Simulation summary

According to r²SCAN, Y2ON (C2/c) has a bulk modulus K of 165 GPa. According to r²SCAN, CdSnF6 (Fm-3m) (on the lattice of CaSnF6) has a total (electronic + ionic) dielectric constant of 4.9. At the PBEsol+DMFT level, orthorhombic ErCrO3 (remark: 4f levels left out) shows a theoretical Eg of 2.87 eV. In the lab, it shows a band gap of 3.28 eV (powder, UV-Vis diffuse reflectance). At the r2SCAN+D3(BJ)-ATM+SOC level, a 2D sheet of ordered InSe0.5S0.5 (Pmn2_1) (3-layer) shows a cleavage energy Ecl of 0.22 J m-2. At the r2SCAN+U level, Sr2NbWO6 (Fm-3m) shows an average Bader volume per Sr atom of 16.6 Å3, an average Bader volume per Nb atom of 8.8 Å3, an average Bader volume per W atom of 11.8 Å3 and an average Bader volume per O atom of 13.1 Å3. At the r²SCAN level, Ag2GaAlTe4 (I-4) shows a r2SCAN gap without SOC of 1.22 eV. At the r2SCAN+rVV10 level, Ge5As2Te8 (P-3m1) shows a number of 4p electrons per arsenic atom in filled states of 3.0, an As 4p-band center vs. EF (occupied states) of -4.52 eV, a number of 5s electrons per tellurium atom in filled states of 1.8, a Te 5s-band center vs. EF (occupied states) of -11.64 eV, a number of 5p electrons per tellurium atom in filled states of 4.1 and a Te 5p-band center vs. EF (occupied states) of -3.28 eV. According to r2SCAN with HSE06 band edges, Ni(Mg) in geikielite (MgTiO3) (remark: further charges may be stable) has a (4+/2+) transition level above the valence band of 0.34 eV, a (4+/2+) transition level below the conduction band of 4.97 eV, a (2+/1+) double donor level above the valence band of 1.57 eV, a (2+/1+) double donor level below the conduction band of 3.74 eV, a (1+/0) donor level above the valence band of 1.65 eV and a (1+/0) donor level below the conduction band of 3.66 eV. At the r²SCAN level, TiCo2Sn (P4/mmm) (+1% biaxial strain in the (001) plane, other dimensions held) shows a min. optical phonon freq. at Γ (imag. as negative) of 128.9 1/cm. At the r2SCAN+U level, TiF3 (Cmmm) shows a principal EFG component Vzz at the Ti site of 9.77 ×10²¹ V/m², a (Vxx − Vyy)/Vzz at the Ti site of 0.04, an abs(CQ) for Ti of 58.4 MHz and a highest ν_NQR(Ti) of 12.5 MHz. At the r²SCAN level, YAu3Al2 (Cmmm) shows a shear elastic modulus of 53.5 GPa, a modulus of elasticity of 140 GPa, a negative ratio of transverse to axial strain of 0.31, a density of 10.8 g/cc, a bulk modulus of 124 GPa and a universal anisotropy of 0.09. According to r²SCAN, Nb2Pt (I4/mcm) (at 12 GPa) (remark: without LO-TO splitting) has a maximum zone-center phonon frequency (no LO-TO splitting) of 288 1/cm. At the PET-OMat-S (machine-learned potential) level, A15 Nb3Ge ([001] axis strained by +3%, remaining dimensions unchanged) shows an E(ε) − E(0) of 11.03 meV per atom and a uniaxial stress (tension positive) of 6.229 GPa. According to r2SCAN+rVV10, MgTe (Fm-3m) has a number of 5s electrons per tellurium atom in filled states of 1.9, an occupied Te 5s band center relative to the valence band maximum of -10.58 eV, a number of 5p electrons per tellurium atom in filled states of 5.3 and an occupied Te 5p band center relative to the valence band maximum of -2.15 eV. At the r²SCAN level, Ba2MgSn3 (Cm) shows an ε″ (interband, 0.5 eV) of 12, an ε″ (interband, 0.75 eV) of 9.4, an ε″ (interband, 1 eV) of 16, an ε″ (interband, 1.25 eV) of 24, an ε″ (interband, 1.5 eV) of 18 and an ε″ (interband, 2 eV) of 16. According to HSE06+D3, KAlTe2 (I-42d) has a theoretical minimum vertical gap between the valence and conduction bands of 3.01 eV, a theoretical E_gap with SO coupling of 2.88 eV, a density of 4.02 g/cc and an E_compound − E_competing phases of 74 meV per atom. According to r2SCAN+rVV10, TaC (P63/mmc) has a formation energy from the elements of -0.67 eV/atom. Experiment gives TaC (Fm-3m) a formation enthalpy of -144.1 kJ/mol (298 K). At the r²SCAN level, Cu8TeS4 (Cm) shows a Cu 3d PDOS at EF (states/eV/Cu atom) of 0.29, a Te 5s PDOS at EF (states/eV/Te atom) of 0.012, a Te 5p PDOS at EF (states/eV/Te atom) of 0.41 and a S 3p PDOS at EF (states/eV/S atom) of 0.56. According to HSE, interstitial Cu at the TiSi(111)/Si(001) interface (1.12·10¹⁴ at./cm²) (remark: another sort of site lies lower; a nearly equal site gives another shift; an idealized interface; the same calculation in r2SCAN failed its lab check) has a ΦBn of 0.39 eV and a barrier height for hole injection from the contact of 0.76 eV. At the GGA-PBEsol level, Sr7Nb5O18 (P21/c) shows a bulk modulus K of 150 GPa. At the r2SCAN with spin–orbit coupling level, NaLi2Nb3N6 (C2/m) shows a spin-splitting energy ΔE (VB) of 0.00 meV, a spin-splitting coefficient αVB of 0.00 eV Å, a conduction band spin-splitting energy of 0.00 meV and a coefficient α of the linear-in-k spin splitting in the conduction band of 0.00 eV Å. At the r²SCAN level, CsRbBeF4 (P21/m) shows a formation energy from the elements of -3.29 eV/atom. At the r2SCAN+rVV10 level, Rb3CuSe2 (R-3c) shows a formation energy from the elements of -1.03 eV/atom. At the r2SCAN+rVV10 level, Sc3SbTe2 (Immm) shows an unscreened Drude plasma energy of 4.25 eV, a minimum unscreened plasma energy over polarizations of 3.78 eV, a position of the lowest plasmon resonance of 16.41 eV, a fraction of incident sunlight absorbed by an opaque specimen of 59 %, a visible light transmittance of a 10 nm film of 51 % and a spectral width of the hyperbolic regime of 0.00 eV. According to HSE, AgGaTe2 (I-42d) (-3% (110) biaxial strain) has a lattice parameter a of 6.373 Å, a cell length c of 11.78 Å, a density of 6.018 g/cc, a mean nearest-neighbor separation of 2.644 Å, a distance from tellurium to the closest atom in its first coordination shell of 2.606 Å and a maximum distance from Te to its first-shell neighbors of 2.789 Å. As measured, unstrained AgGaTe2 (chalcopyrite, I-42d) has a = 6.301, c = 11.96 Å (298 K) and a density of 6.05 g/cm³ (X-ray). According to HSE, Ca2PaP3 (C2/m) has a theoretical Eg of 1.47 eV. According to r2SCAN shifted to the HSE06 gap, Ba2CaIn2O6 (I4/mmm) has a refractive index perpendicular to the c axis at 589 nm of 2.04 and a RI at 589 nm (along c) of 2.01. At the r2SCAN+rVV10 level, a-(Bi2O3)0.56(Ta2O5)0.44 (remark: a learned potential made the glass) shows a specific heat capacity in the harmonic approximation at 100 K of 0.129 J/g·K, a specific heat capacity in the harmonic approximation at 150 K of 0.176 J/g·K, a specific heat capacity in the harmonic approximation at 200 K of 0.211 J/g·K, a specific heat capacity in the harmonic approximation at 250 K of 0.237 J/g·K, a specific heat capacity in the harmonic approximation at room temperature of 0.255 J/g·K and a specific heat capacity in the harmonic approximation at 400 K of 0.279 J/g·K. According to r²SCAN, CaEuCu2As2 (P-3m1) has a Cu–As nearest-neighbor distance of 2.41 Å, a Ca–As nearest-neighbor distance of 3.12 Å and a Eu–Cu nearest-neighbor distance of 3.18 Å. At the r²SCAN level, the 155Gd Mössbauer resonance in Gd2MgGe2 (P4/mbm) shows an isomer shift δ at the Gd site referred to a source embedded in SmPd3 of 0.48 mm/s and a (Vxx − Vyy)/Vzz at the Gd site of 0.95. At the GGA-PBEsol level, InAl3Ga3P4Sb3 (Cm) (-1.5% (001) biaxial strain) shows an E(ε) − E(0) of 4.133 meV per atom and a mean in-plane normal stress in the tension-positive convention of -1.846 GPa. At the r2SCAN+U shifted to the HSE06 gap level, NiTiTeO6 (P-31c) shows an E_onset (direct absorption, α = 1/μm) of 4.22 eV, a theoretical optical absorption onset relative to Eg of 0.34 eV, an E_onset (direct absorption, α = 10/μm) of 4.44 eV, an absorption coefficient at 589 nm from direct transitions of 0.00 per μm and a maximum theoretical PV efficiency for a 0.5-micrometer-thick absorber (direct absorption only) of 0.0 %.